First-principles data

When Na3Bi (P63/mmc) is measured, the band gap is 0.3 eV (film, 2 layers, 5 K, scanning tunnelling spectroscopy). We ran r2SCAN on sodium bismuthide (space group P-3c1) and found that its calculated minimum direct band gap is 0.257 eV. We ran r2SCAN on MAX-phase V2GeC and found that its electrical resistivity due to phonon scattering at 300 K in the direction of highest conductivity, calculated with r²SCAN is 28.13 μΩ cm, its ρ_max/ρ_min over crystal directions in r2SCAN is 1.10, its phonon contribution to the resistivity at 77 K (Ziman formula, r2SCAN meta-GGA) is 2.34 μΩ cm, its temperature coefficient of the phonon-limited resistivity at 300 K in r2SCAN is 0.449 % per K, its Drude relaxation time at 300 K (r2SCAN) is 9.7 fs and its ħω_p (r²SCAN) is 4.17 eV. We ran r2SCAN on Pd3S8 (space group R-3) and found that its electron–phonon coupling constant λ is 0.45, its relative contribution of the three lowest phonon branches to λ is 19 %, its superconducting Tc is 0.69 K, its Tc (anisotropic) is 0.69 K, its superconducting transition temperature from the McMillan formula is 0.84 K and its critical temperature Tc estimated with the Allen–Dynes equation is 0.86 K. When a disordered solid solution of V0.375Ti0.625O2 (space group Pmma) is calculated with r²SCAN+U (remark: The cell didn't keep the structure that is given, since the atoms of one kind of site moved 0.10 Å together, so its values are those of a distorted form), the mean atomic volume is 10.2 Å^3/atom. Experiment gives undoped CuAlSe2 (chalcopyrite, I-42d) a band gap of 2.71 eV. When Pd at the Cu position (Pd_Cu) in chalcopyrite copper aluminium diselenide (space group I-42d) (1 of 16 replaced) is calculated with HSE06, the calculated largest energy gap near the Fermi level is 1.333 eV, the calculated energy of the lowest unoccupied state relative to the highest occupied state is 1.333 eV, the total spin magnetic moment of the cell is 1 μB and the maximum spin magnetic moment on a single atom is 0.617 μB. When unstrained Fe3Pt (Pm-3m) is measured, the volume is 14.49 Å³/atom (diffraction). When L12 Fe3Pt (space group Pm-3m) (under biaxial strain of +1.2% in the (110) plane) is calculated with MACE-MPA-0 (machine-learned potential), the mean atomic volume is 13.3 Å^3/atom. When Pt2 Re1 Ta4 (space group I4/mmm) is calculated with r2SCAN, the crystallographic density Dx is 18.39 g/cc, the energy relative to competing phases is 38 meV atom⁻¹, the E_coh is 7.78 eV/atom and the density of states at the Fermi energy is 0.42 per eV per atom. When Cu1 Y3 Zn2 (space group P-3m1) is calculated with PBEsol, the frequency of the lowest Γ-point optical mode (negative values denote imaginary frequencies) is 62.78 cm⁻¹, the phonon contribution to the basal-plane electrical resistivity at 300 K is 73.39 μΩ cm, the e-ph resistivity at 300 K (I ∥ c) is 98.86 μΩ cm, the EPC constant λ is 0.618 and the electronic mean free path at T = 300 K is 2.375 nm.